First-principles data

Compound	Symmetry	System	expt.	Functional	Remark	Result
BaNiZn3	Cmcm	-	-	DFT-r2SCAN	-	interband ε2 (3 eV) 11; interband ε2 (5 eV) 4.5
congolite (Fe3B7O13Cl)	-	at 300 kelvin	-	r2SCAN+U	-	lattice thermal conductivity within one 100 nm grain (a) 4.9 W/(m K); lattice thermal conductivity within one 100 nm grain (b) 4.9 W/(m K); lattice thermal conductivity within one 100 nm grain (c) 5.3 W/(m K)
TiSc5As6	C2/m	-	-	DFT-r2SCAN	-	elastic constant (C44) 78.0 GPa; elastic constant (C55) 77.4 GPa; elastic constant (C66) 64.0 GPa; elastic constant (C15) -19.0 GPa; elastic constant (C25) 19.4 GPa; elastic constant (C35) 0.0 GPa
LuLaO3	Pnma	(001) surface plane, top layer 2 O, then O, from the bulk band edges	-	DFT-r2SCAN	-	surface ionization energy 5.07 eV
Ag2Sc2C	R-3m	-	-	DFT-r2SCAN	-	reflectance (450 nm) 41 %; reflectance (550 nm) 51 %; reflectance (633 nm) 52 %; reflectance (650 nm) 51 %
Al8Se	I4/mmm	-	-	DFT-r2SCAN	-	width of the hyperbolic range of photon energy 0.00 eV; chroma C* 1; lightness L* 96.2; redness a* -1; yellowness b* 0.0; least plasma energy over polarisations 9.05 eV
amorphous Fe73P14B13	-	-	-	DFT-r2SCAN	a learned potential made the glass	density 7.036 g/cm³; mean coordination 11.905; mean bond length 2.490 Å; formation energy -0.087 eV/atom
β-WP2(021)/tetragonal La2Pd2O5(111)	-	-	-	r2SCAN+rVV10	-	shortest distance across 1.56 Å; interface dipole 0.51 eV
YSBr	Pmmn	-	-	DFT-HSE06	-	computed band gap 3.85 eV
Al4CuPdLa2	Amm2	-	-	DFT-PBEsol	-	elastic Debye temperature 316.1 K
WGa2MnO8	Cmmm	-	-	DFT-HSE06	-	computed band gap 2.32 eV
NaCl-type LiH(100)/orthorhombic Ba2PdF6(100)	-	-	-	r2SCAN+rVV10	-	work of separation 0.46 J/m²; shortest distance across 1.86 Å; interface dipole -0.29 eV
GaCoF6	R-3	at 7.5 GPa	-	DFT (LDA)	-	computed band gap 0.00 eV
YNaSiS4	P21	at 300 kelvin	-	DFT-r2SCAN	-	lattice thermal conductivity 0.75 W/(m K); isotopically pure lattice thermal conductivity 0.77 W/(m K); lattice thermal conductivity in 100 nm grains 0.67 W/(m K); lattice thermal diffusivity 0.47 mm²/s; isochoric heat capacity 1.61 MJ/(m³ K); heat capacity weighted anharmonic linewidth percent of frequency 6.5
MnCoGe	P63/mmc	-	saturation moment per atom = 0.9267 μB (hexagonal Ni2In-type, literature measurement)	DFT-PBEsol	-	net magnetic moment 0.93 μB per atom
W2Ac5O12	P1	-	-	r2SCAN+U	-	electrons per atom (filled shells, Ac 6d) 1.0; band centre from the valence band top (filled shells, Ac 6d) -3.83 eV; electrons per atom (filled shells, Ac 5f) 0.4; band centre from the valence band top (filled shells, Ac 5f) -3.25 eV; electrons per atom (filled shells, W 5d) 3.4; band centre from the valence band top (filled shells, W 5d) -4.54 eV
Ag3Pr2CsTe5	Cmcm	at 300 kelvin	-	r2SCAN+rVV10	-	frequency below which heat is carried (50%) 22 cm-1; frequency below which heat is carried (90%) 56 cm-1
Zn3Zr3N	Fd-3m	neutral nitrogen monovacancy, nitrogen chemical potential at its upper limit	-	DFT-r2SCAN	-	formation energy 4.42 eV
non-crystalline Ni0.5W0.1Ta0.06B0.34	-	-	-	DFT-r2SCAN	a learned potential made the glass; this method failed its lab check	total thermal conductivity at 300 K 4.74 W/(m K); electronic thermal conductivity at 300 K 4.09 W/(m K); vibrational thermal conductivity at 300 K 0.64 W/(m K)
Sc3La	Cmmm	-	-	DFT-PBEsol	doubtful	mean Fermi velocity 2.011 10⁵ m/s
Ca3AsN	Pnma	-	-	DFT-r2SCAN	-	Frohlich coupling (hole) 1.2; Frohlich coupling (electron) 1.2
Cu2MgBa	C2/m	-	-	PET-OMAD-S (machine-learned potential)	-	volume 24.2 Å³ per atom
Mn2KFr2F7	I4/mmm	-	-	r2SCAN+U	-	largest spin moment within a sphere 4.21 μB
MgCa5Te6	C2/m	-	-	r2SCAN+rVV10	-	nearest neighbours (Mg–Te) 3.04 Å; nearest neighbours (Ca–Te) 3.14 Å